Simulation summary

| Formula | Space group | Functional | Result | measured |
|---|---|---|---|---|
| zuktamrurite (FeP2) | - | r2SCAN+rVV10 | theoretical least direct gap 0.91 eV | - |
| BaCo2O4 | Ama2 | DFT (r2SCAN) | theoretical least direct gap 0.44 eV | - |
| Hg5Sn2F12 | P-1 | hybrid DFT (HSE06) | theoretical least direct gap 2.86 eV | - |
| KClO3 | R3m | DFT (PBE) | theoretical least direct gap 5.22 eV | KClO3 (P21/m): band gap = 8.0 eV (reflection and photoemission yield spectra) |
| Sr2SnTe3 | Imm2 | hybrid DFT (HSE06) | theoretical least direct gap 1.22 eV | - |
| MgFeMo2O8 | C2/m | r2SCAN+U | theoretical least direct gap 2.51 eV | - |
| LuOI | P4/nmm | HSE06+D3 | theoretical least direct gap 4.47 eV; density 8.11 g/cm³; energy above competing phases -123 meV/atom | - |
| monoclinic Sr2ZnWO6 | - | hybrid DFT (HSE06) | theoretical least direct gap 4.77 eV | - |
| SbB3O6 | C2 | hybrid DFT (HSE06) | theoretical least direct gap 5.85 eV | - |
| Cs3LaBr6 | R-3c | DFT (r2SCAN) | theoretical least direct gap 4.57 eV | - |
| Li3ZnAlS4 | Pc | r2SCANh | theoretical least direct gap 4.89 eV; density 2.42 g/cm³; energy above competing phases 48 meV/atom | - |
| chalcopyrite CdSiAs2 | - | hybrid DFT (HSE06) | theoretical least direct gap 1.51 eV | band gap = 1.6 eV (chalcopyrite, 298 K) |
| SrCaSiO4 | P21/c | hybrid DFT (HSE06) | theoretical least direct gap 6.22 eV; density 3.98 g/cm³; energy above competing phases 22 meV/atom | SrCaSiO4 (α'L, Pna21): density = 3.946 g/cm³ (X-ray density) |
| wurtzite BP | - | DFT (r2SCAN) | theoretical least direct gap 2.91 eV | BP (F-43m): smallest direct gap = 4.25 eV (film, photo- and electroreflectance) |
| Ba2Be2SnO6 | R-3m | DFT (r2SCAN) | theoretical least direct gap 3.70 eV | - |
| Ba2LuBiO6 | R-3 | hybrid DFT (HSE06) | theoretical least direct gap 3.74 eV; density 8.13 g/cm³ | - |
| WBe4C3 | P63/mmc | DFT (r2SCAN) | theoretical least direct gap 0.70 eV | - |
| Mn4PCl5 | I41/amd | r2SCAN+U | theoretical least direct gap 2.81 eV | - |
| Rb2AgBiCl6 | Fm-3m | hybrid DFT (HSE06) | theoretical least direct gap 3.83 eV | - |
| Li4PbO4 | C2 | hybrid DFT (HSE06) | theoretical least direct gap 3.02 eV | - |
| CuMnTeO6 | P1 | r2SCAN+U | theoretical least direct gap 0.99 eV | - |
| CuPSe | Cmc21 | hybrid DFT (HSE06) | theoretical least direct gap 1.58 eV | - |
| InAlF6 | P21/c | hybrid DFT (HSE06) | theoretical least direct gap 7.77 eV | - |
| Ra2LaReO6 | Fm-3m | PBE0 | theoretical least direct gap 1.60 eV; density 8.91 g/cm³ | - |
| KN(NH2) | C2/m | hybrid DFT (HSE06) | theoretical least direct gap 3.12 eV | - |
| Cu3PtTe2I3 | P3m1 | hybrid DFT (HSE06) | theoretical least direct gap 1.02 eV | - |
| SnTe | Pnma | r2SCAN+rVV10 | theoretical least direct gap 0.76 eV | SnTe (Fm-3m): band gap = 0.18 eV |
| LiC | Immm | DFT (r2SCAN) | theoretical least direct gap 3.97 eV | - |
| CsCl-type CsAu | Pm-3m | hybrid DFT (HSE06) | theoretical least direct gap 1.82 eV | - |
| Li2CaAs2 | I4/mmm | r2SCANh | theoretical least direct gap 1.12 eV; density 3.55 g/cm³ | - |
| AcNbO4 | I41/a | hybrid DFT (HSE06) | theoretical least direct gap 6.07 eV | - |
| K4PbO3 | P21 | DFT (PBEsol) | theoretical least direct gap 2.44 eV | - |